DFT results

With hybrid DFT (HSE06), we obtain for beta-cristobalite-type GeO2 in I-42d, No. 122 a calculated E_g^dir of 6.030 eV. When GeO2 (rutile, P42/mnm) is measured, the band gap is 4.68 eV. With PBE0, we obtain for tetragonal SrCuTeF in P4/nmm, No. 129 a calculated E_g^dir of 3.261 eV. Calculations on hexagonal LaLuO3 in P-6m2, No. 187 with hybrid DFT (HSE06) yield a calculated E_g^dir of 3.493 eV. Experimentally, LaLuO3 (perovskite, Pnma) has an optical gap of 5.6 eV. Calculations on CuAu-type In0.5Ga0.5P with HSE03 yield a calculated E_g^dir of 1.607 eV. Experiment gives In0.5Ga0.5P (alloy, F-43m) a band gap of 1.9 eV (295 K). Calculations on rhombohedral ordered In0.25Ga0.75P0.25As0.75 in R3m, No. 160 (ε_[1-100] = +1%, uniaxial) with hybrid DFT (HSE06) yield a calculated E_g^dir of 0.815 eV. With hybrid DFT (HSE06), we obtain for KGaSnS4 in I-4 (+1.5% biaxial strain in the (001) plane, other dimensions held) a calculated E_g^dir of 3.430 eV. Experiment gives unstrained KGaSnS4 (cubic, Pa-3) a band gap of 2.1 eV. Calculations on monoclinic AuBO2 in Cc, No. 9 with GW (G₀W₀@r²SCAN) yield a calculated E_g^dir of 2.809 eV. Calculations on trigonal HfPtSSe3 in P3m1, No. 156 ((0001)-plane biaxial strain: +4.5%) with DFT (LDA) yield a calculated E_g^dir of 0.739 eV. With GW (G₀W₀@r²SCAN), we obtain for monoclinic V2O5 in C2/c, No. 15 (constrained to the Ta2O5 lattice) a calculated E_g^dir of 2.841 eV. In experiments on unstrained V2O5 (Pmmn), the smallest direct gap is 2.3 eV (powder, diffuse reflectance). Calculations on monoclinic Hf2TeSH2Br2 in Pm, No. 6 with HSE06+D3 yield a calculated E_g^dir of 2.422 eV and a median of the optical transition energies of 6.244 eV. With DD-r²SCANH+SOC, we obtain for trigonal Hf2SnS2Se4 in P3m1, No. 156 (+2% [11-20] uniaxial strain, lateral dimensions fixed) a calculated E_g^dir of 2.126 eV. Calculations on monoclinic ZrTe2S6 in C2/m, No. 12 with DFT (LDA) yield a calculated E_g^dir of 0.967 eV. With evGW@r²SCAN, we obtain for rhombohedral Ag2SnCl6 in R-3, No. 148 a calculated E_g^dir of 4.844 eV. Calculations on orthorhombic TiSiC2 in Pmc2_1, No. 26 (constrained to the HfSiC2 lattice) with hybrid DFT (HSE06) yield a calculated E_g^dir of 1.396 eV. With DFT (LDA), we obtain for monoclinic ordered In0.75Ga0.25Te0.25S0.75 in Pm, No. 6 ((001)-plane biaxial strain: +1%) (remark: doubtful: it relaxed to a cell whose proportions differ from the given one's by over 8%) a calculated E_g^dir of 1.123 eV. With HSE06+D3(BJ), we obtain for rhombohedral LaH2I in R-3m, No. 166 (under +1.5% shear between [11-20] and [1-100]) a calculated E_g^dir of 3.424 eV, an elastic strain energy of 0.565 meV/atom and a σ_shear of 0.617 GPa. Calculations on orthorhombic Hf3SnO8 in Cmmm, No. 65 with evGW0@r²SCAN yield a calculated E_g^dir of 3.766 eV. Calculations on triclinic BiSe2 in P-1, No. 2 (under 3 GPa) with HSE12+SOC yield a calculated E_g^dir of 0.412 eV and a m_h* (harmonic average over directions) of 0.162 m₀. Calculations on RbAgI2O6 in Pm with DD-RSH-CAM yield a calculated E_g^dir of 4.454 eV. With TPSSh, we obtain for beta-Si3N4 ((0001)-plane biaxial strain: +1%) a calculated E_g^dir of 5.602 eV. As measured, unstrained Si3N4 (cubic spinel, Fd-3m) has a band gap of 4.8 eV (powder, soft X-ray absorption and emission spectroscopy). With DSH, we obtain for Sr2YTaO6 in P21/c a calculated E_g^dir of 6.660 eV. As measured, it has an optical gap of 4.7 eV (at room temperature, from the onset of optical absorption). With ωB97X, we obtain for rhombohedral RbRhO2 in R-3m, No. 166 a calculated E_g^dir of 9.099 eV. Calculations on BaMgB2O5 in C2 with r²SCAN+D3(BJ) yield a calculated E_g^dir of 5.463 eV. With DD-r²SCANH, we obtain for rhombohedral SrHfF6 in R-3m, No. 166 a calculated E_g^dir of 12.21 eV. With SCAN+rVV10, we obtain for rhombohedral CsRb4CuSb2 in R-3m, No. 166 (under +1.5% shear between [0001] and [1-100]) a calculated E_g^dir of 1.375 eV. Calculations on tetragonal LiAgSc2S4 in I-4, No. 82 with hybrid DFT (HSE06) yield a calculated E_g^dir of 3.549 eV. Calculations on orthorhombic CaB4O7 in Cmcm, No. 63 with hybrid DFT (HSE06) yield a calculated E_g^dir of 8.972 eV. Calculations on rhombohedral ordered AlP0.4As0.2Sb0.4 in R3m, No. 160 with vdW-DF3-opt2 yield a calculated E_g^dir of 0.667 eV. With hybrid DFT (HSE06), we obtain for tetragonal Mg2SiO4 in I-42d, No. 122 a calculated E_g^dir of 6.366 eV. When Mg2SiO4 (Pnma) is measured, the optical gap is 8.4 eV (optical absorption and reflectivity). With r²SCAN0, we obtain for triclinic CsSiS3 in P-1, No. 2 a calculated E_g^dir of 4.425 eV. With HISS, we obtain for rhombohedral ordered Ga0.8Al0.2As0.6Sb0.4 in R3m, No. 160 a calculated E_g^dir of 0.747 eV and a m_h* (harmonic average over directions) of 0.173 m₀. Calculations on orthorhombic B4PAsSb2 in Amm2, No. 38 ((010)-plane biaxial strain: +0.75%) with hybrid DFT (HSE06) yield a calculated E_g^dir of 1.316 eV.